formula; symmetry; system; functional; result; observed
zircon-type lutetium phosphate; -; -; DFT (LDA); "c33 408 GPa; c44 87.0 GPa; c66 24.2 GPa"; C33 382 GPa (Brillouin scattering), C44 84.6 GPa (Brillouin scattering), C66 21.7 GPa (Brillouin scattering)
hcp Y; P63/mmc; -; BEEF-vdW; "c33 80.8 GPa; c44 25.6 GPa"; C33 76.9 GPa (295 K, measured values compiled by Hearmon), C44 24.31 GPa (hcp, single crystal, 300 K, adiabatic)
Nb2AlC; P63/mmc; on the lattice of Zr2AlC; DFT-HSE06; "c33 143.3 GPa; c44 81.79 GPa; Voigt-Reuss-Hill Poisson ratio ν_VRH 0.097; polycrystalline longitudinal sound velocity 5.707 km s⁻¹; aggregate shear-wave velocity VS 3.813 km s⁻¹; ΘD (elastic) 480.2 K"; "Nb2AlC (P63/mmc): longitudinal speed of sound 7.12 km/s (by ultrasonic pulse echo, on a polycrystal), transverse speed of sound 4.31 km/s (by ultrasonic pulse echo, on a polycrystal); unstrained Nb2AlC (P63/mmc): Poisson's ratio 0.21 (polycrystal, ultrasonic speeds of sound), Debye temperature 577 K (polycrystal, from elastic constants, ultrasonic speeds of sound)"
SrGa2Bi; P4/mmm; -; DFT-PBEsol; "c33 62.22 GPa; c44 30.41 GPa; Voigt-Reuss-Hill Poisson ratio ν_VRH 0.272; polycrystalline longitudinal sound velocity 3.160 km s⁻¹; aggregate shear-wave velocity VS 1.768 km s⁻¹; ΘD (elastic) 199.7 K"; -
InScN2; P-3m1; -; DFT-PBEsol; "c33 238.6 GPa; c44 99.25 GPa; Voigt-Reuss-Hill Poisson ratio ν_VRH 0.326; polycrystalline longitudinal sound velocity 6.508 km s⁻¹; aggregate shear-wave velocity VS 3.307 km s⁻¹; ΘD (elastic) 459.0 K"; -
CsGeO6I; P312; -; AM05; "c33 58.59 GPa; c44 12.87 GPa; Voigt-Reuss-Hill Poisson ratio ν_VRH 0.297; polycrystalline longitudinal sound velocity 4.372 km s⁻¹; aggregate shear-wave velocity VS 2.350 km s⁻¹; ΘD (elastic) 301.0 K"; -
Pd6Si; P4/mmm; -; DFT-r2SCAN; "c33 246.4 GPa; c44 56.14 GPa; Voigt-Reuss-Hill Poisson ratio ν_VRH 0.356; polycrystalline longitudinal sound velocity 4.922 km s⁻¹; aggregate shear-wave velocity VS 2.326 km s⁻¹; ΘD (elastic) 315.5 K"; -
Na2GaAlO4; I-4; -; DFT (LDA); "c33 72.24 GPa; c44 59.92 GPa; Voigt-Reuss-Hill Poisson ratio ν_VRH 0.315; polycrystalline longitudinal sound velocity 6.007 km s⁻¹; aggregate shear-wave velocity VS 3.123 km s⁻¹; ΘD (elastic) 453.3 K"; -
PbFeO(BO3); Pnma; -; DFT-PBE; "c33 100 GPa; c44 57.4 GPa; c66 31.4 GPa"; -
hexagonal vanadium diboride; -; -; r2SCAN0; "c33 612 GPa; c44 260 GPa; c66 324 GPa"; -
lutetium manganite; P63cm; -; RPBE; "c33 300 GPa; c44 90.2 GPa; c66 52.8 GPa"; -
SrCd2Bi2; P-3m1; -; DFT-PBEsol; "c33 54.73 GPa; c44 6.74 GPa; Voigt-Reuss-Hill Poisson ratio ν_VRH 0.349; polycrystalline longitudinal sound velocity 2.646 km s⁻¹; aggregate shear-wave velocity VS 1.273 km s⁻¹; ΘD (elastic) 134.8 K"; -
kieserite-type FeSO4·H2O; -; -; r2SCAN0; "c33 69.1 GPa; c44 24.6 GPa; c66 31.3 GPa"; -
HfZrTiSe6; P312; -; HSE06+D3(BJ); "c33 62.38 GPa; c44 20.12 GPa; Voigt-Reuss-Hill Poisson ratio ν_VRH 0.203"; -